Calculated properties

## LaPdSb2 (P4/nmm, No. 129)
r2SCAN results
Tc (μ* = 0.10): 7.7 K
Tc (μ* = 0.16): 5.9 K

## K4BaU3O12 (Im-3m, No. 229), holes
r2SCAN with spin–orbit coupling results
thermopower at 600 K for a doping level of 1e+18 cm⁻³: 671 μV/K
thermopower at 600 K for a doping level of 1e+19 cm⁻³: 473 μV/K
thermopower at 600 K for a doping level of 1e+20 cm⁻³: 278 μV/K
thermopower at 600 K for a doping level of 1e+21 cm⁻³: 105 μV/K

## CaZn2O3 (Immm, No. 71)
r2SCAN results
hole effective mass mh* harmonically averaged over directions: 1.140 mₑ
G_VRH: 56.51 GPa
Young's modulus (Voigt–Reuss–Hill average): 149.3 GPa
Poisson's ratio νH in the Hill approximation: 0.321
polycrystalline P-wave velocity: 6.377 km s⁻¹

## CoNiSi (Pnma, No. 62), double counting: fixed, bands: r2scan, kelvin: 600
r2SCAN+DMFT at 600 K with a fixed double counting, paramagnetic results
gap in the paramagnetic DMFT spectral function: 0.0 eV
correlation-induced mass enhancement calculated with DMFT: 1.46
Sommerfeld coefficient γ per formula unit from DMFT: 8.1 mJ/(mol K²)
largest long-time local moment (z component, paramagnetic DMFT): 0.24 μ_B
largest DMFT instantaneous local moment m_inst along the spin quantisation axis: 1.36 μ_B

## L12 LaPb3
r2SCAN results
unscreened Drude plasma frequency ħω_p: 6.57 eV
first (lowest) plasmon energy: 12.63 eV
plasmonic figure of merit −ε′/ε″ at 633 nm: 0.77
solar absorptance of an opaque sample: 27 %
VLT (10 nm film): 21 %
avg. Im ε_inter for λ from 800 to 2500 nm: 43

## La2O2Te (I4/mmm)
RPBE results
cell length a: 4.175 Å
cell length c: 13.382 Å
experimental value: a = 4.119, c = 13.085 Å (powder X-ray diffraction)

## PdSeO3 (P21/m, No. 11), Li_{i}, in equilibrium with the phases into which the crystal would decompose
r2SCAN+rVV10 with HSE06 band edges results
formation energy (EF = Eg/2): 1.32 eV

## Rb2CdP2O7 (P21/c, No. 14)
r2SCAN results
remark: without LO-TO splitting
ω_max(Γ): 1202 cm-1

## Ca2CuO2Cl2 (I4/mmm, No. 139), at 300 K
r2SCAN results
κL along a: 3.5 W m⁻¹ K⁻¹
κL along b: 3.5 W m⁻¹ K⁻¹
c-axis phonon thermal conductivity kph: 1.0 W m⁻¹ K⁻¹

## LiCaPb (P-6m2)
r2SCAN results
unscreened Drude plasma frequency ħω_p: 2.59 eV
first (lowest) plasmon energy: 11.32 eV
solar absorptance of an opaque sample: 54 %
VLT (10 nm film): 25 %
spectral width of the hyperbolic regime: 0.00 eV
avg. Im ε_inter for λ from 800 to 2500 nm: 13

## FeCo6Rh (Amm2)
r2SCAN results
net magnetization: 1.91 T
spin polarization P at the Fermi energy: -52 %

## CsYCoBr6 (C2, No. 5)
HSE06 results
size of the largest magnetic moment inside any cobalt atomic sphere: 2.69 μ_B